Compound, Symmetry, Case, Functional, Remark, Result, experiment
BiMn2O5, Pbam, -, r²SCAN+U, -, "single-axis rms displacement u_rms (Bi, 0 K) 0.030 Å; single-axis rms displacement u_rms (Mn, 0 K) 0.036 Å; single-axis rms displacement u_rms (O, 0 K) 0.055 Å", -
hexagonal P2RhW3, P-62m, -, r²SCAN+rVV10, -, theoretical density 14.22 g/cc; formation energy with respect to competing phases 297 meV/atom; cohesive energy of the solid 6.48 eV per atom; DOS at the Fermi level 0.63 per eV per atom, -
cubic GaLaScZn, F-43m, -, r2SCAN meta-GGA, -, mean atoms-in-molecules (AIM) charge on La 1.14 e; mean atoms-in-molecules (AIM) charge on Sc 1.40 e; mean atoms-in-molecules (AIM) charge on Zn -1.03 e; mean atoms-in-molecules (AIM) charge on Ga -1.51 e, -
monoclinic La2NbO8Ta, C2, -, DFT (PBEsol), doubtful, electron effective mass m* 2.32 mₑ, -
monoclinic antimony triselenide(100), C2/m, terminated by Se over Sb, r²SCAN+rVV10, -, cleavage energy per unit area 25.3 meV/Å²; isotropic part of the surface stress tensor (positive for tension) 0.0 N/m, -
tetragonal AgAs2Ce, P4/nmm, -, PBEsol+SOC, -, electronic DOS in a window of about ±0.2 eV centered on the Fermi energy 1.942 states/eV per atom; highest spin magnetic moment among all atomic sites 0.241 Bohr magnetons; largest absolute orbital contribution to an atom's magnetic moment 0.267 Bohr magnetons, "AgAs2Ce (orthorhombic HfCuSi2 derivative, Pbcm): ordered moment = 1 μB (powder, for Ce, neutron diffraction)"
"a-Al–Si–Y–O–N (32.3 at.% Al, 6.9 at.% Si, 3.9 at.% Y, 34.7 at.% O and 22.2 at.% N)", -, -, r2SCAN meta-GGA, a learned potential made the glass, low-frequency dielectric constant 10.019, -
tetragonal MgRh2Zr2, P4/mbm, -, r2SCAN meta-GGA, -, CIELAB lightness L* 76; CIE a* -5; b* 3; chroma (C*_ab) 6, -
InZrI3, P-31m, -, HSE06 hybrid DFT, -, calculated minimum direct energy gap 1.29 eV, -
tetragonal BaMg2Si2Sr, P4mm, absolute temperature 300 K, r2SCAN meta-GGA, -, phonon frequency below which 50% of the heat is carried 49 cm⁻¹; phonon frequency below which 90% of the heat is carried 155 cm⁻¹, -
tetragonal BiKMg, P4/nmm, absolute temperature 300 K, r²SCAN+rVV10, -, median group velocity of heat-carrying phonons along the direction of lowest thermal conductivity 1.1 km/s; κ-weighted median phonon lifetime for transport along the least conductive direction 31 ps, -
MoSi2-type AlCr2, -, uniaxially strained by -1% along [100], DFT-LDA, without LO-TO splitting, highest phonon wavenumber at q = 0 (without LO–TO splitting) 408 cm⁻¹, -
alpha-lithium aluminium hydride, -, holes, HSE06 + spin-orbit coupling, -, "S (600 K, doping 1e+18 cm⁻³) 652 μV/K; S (600 K, doping 1e+19 cm⁻³) 454 μV/K; S (600 K, doping 1e+20 cm⁻³) 259 μV/K; S (600 K, doping 1e+21 cm⁻³) 90 μV/K", -
monoclinic HfIn2Se3, P21/m, "neutral Hf self-interstitial, periodic cell with 48 atoms", HSE12, "doubtful: the k-mesh, or the interpolation on it, may be too coarse", total spin moment per cell 2 Bohr magnetons; highest spin magnetic moment among all atomic sites 0.335 Bohr magnetons, -
monoclinic As5SY6, C2/m, -, r2SCAN meta-GGA, -, single-crystal elastic constant C44 72.0 GPa; single-crystal elastic constant C55 71.5 GPa; single-crystal elastic constant C66 58.8 GPa; single-crystal elastic constant C15 -17.4 GPa; single-crystal elastic constant C25 18.1 GPa; single-crystal elastic constant C35 0.5 GPa, -
M-YTaO4, C2/c, interstitial O, r²SCAN with HSE06 band edges, -, "spectral width of the emission at room temperature (h⁺ capture, initial q = -1) 0.81 eV", -
cubic Br12Ca4Na3Rb, Im-3, -, r²SCAN+rVV10, -, ΔE_hull 27 meV/atom; cohesive energy of the solid 3.65 eV per atom; theoretical density 3.35 g/cc, -
"I-42d CuGaSe2(110)/R-3c LaAlO3(11-20) interface, fit 2", -, -, r²SCAN+rVV10, -, work per unit area to separate the interface into two free surfaces 1.22 J/m^2; shortest interfacial contact distance 1.89 Å; interfacial dipole energy 1.37 eV, -
tetragonal O10Rh3V2, P42/mnm, "double counting: fixed, bands: pbesol, kelvin: 600", "PBEsol+DMFT at 600 K with a fixed double counting, paramagnetic", -, paramagnetic DMFT band gap 0.0 eV; DMFT mass enhancement 1.20; Sommerfeld constant per formula unit calculated within DMFT 20.1 mJ/(mol K²); largest long-lived local moment of the paramagnet along a single axis from dynamical mean-field theory 0.20 Bohr magnetons; maximum instantaneous local moment along a single axis (DMFT) 1.51 Bohr magnetons, -
cubic Ir3Sn7(100), Im-3m, terminated by a half-occupied layer of Sn over IrSn4, r2SCAN meta-GGA, -, surface formation energy 0.86 J/m^2, -
A15 V3Au, Pm-3n, "(100) surface, ending in half a plane of V over V2Au", r2SCAN meta-GGA, -, work function φ 4.11 eV, -
cubic BaFeLaO6Ti, F-43m, -, HSE06 hybrid DFT, -, maximum magnitude of the atomic-sphere moment μ(Fe) 4.03 Bohr magnetons, -
rhombohedral Cu2H8Ra3, R-3m, -, r2SCAN meta-GGA, -, mean atomic volume 15.8 Å³/atom, -
cubic MnNi7, Fm-3m, (001) in-plane biaxial strain of -1.5%, DFT (PBEsol), -, mean atomic volume 10.5 Å³/atom, -
monoclinic BaO4Sr, C2/m, -, r2SCAN meta-GGA, -, single-crystal elastic constant C46 -3.2 GPa, -
monoclinic BiSbSe2Y4, P2/m, -, r²SCAN+rVV10, -, mean atoms-in-molecules (AIM) charge on Y 1.71 e; mean atoms-in-molecules (AIM) charge on Bi -1.73 e; mean atoms-in-molecules (AIM) charge on Sb -1.85 e; mean atoms-in-molecules (AIM) charge on Se -1.62 e, -
tetragonal YOF, P4/nmm, S on F's site, r²SCAN with HSE06 band edges, -, N_unpaired (q = +3) 2; N_unpaired (q = +2) 1; N_unpaired (q = +1) 0.00; N_unpaired (q = -1) 0.00, -
Sn2S3Te, P3m1, -, rVV10, -, electronic DOS in a window of about ±0.4 eV centered on the Fermi energy 0.324 states/eV per atom, -
monoclinic AsBr2SbSr4, P2/m, -, DFT (PBEsol), without LO-TO splitting, highest phonon wavenumber at q = 0 (without LO–TO splitting) 156 cm⁻¹, -
calcite-type AlBO3, R-3c, electrons, r²SCAN + spin-orbit coupling, -, maximum PF/τ at room temperature 7.8 ×10¹⁰ W/(m K² s); maximum PF/τ at 600 K 19 ×10¹⁰ W/(m K² s); maximum PF/τ at 900 K 31 ×10¹⁰ W/(m K² s), -
α-alane (AlH3), -, -, r2SCAN meta-GGA, -, maximum polar LO phonon wavenumber 1972 cm⁻¹, -
PbMg2O4, Fd-3m, -, harmonic phonons in HSE06 (as a correction to r²SCAN's), -, minimum Γ-point optical mode frequency with the HSE06 hybrid functional (imaginary modes negative) 109 cm⁻¹; highest Γ-point phonon frequency without LO-TO splitting (HSE06) 676 cm⁻¹; wavenumber of the softest cell-doubling phonon with the HSE06 hybrid functional (negative when imaginary) 78 cm⁻¹; HSE06 most negative phonon frequency (0 if no imaginary modes) 0 cm⁻¹; highest phonon frequency calculated with HSE06 686 cm⁻¹; average phonon frequency (HSE06) 361 cm⁻¹, -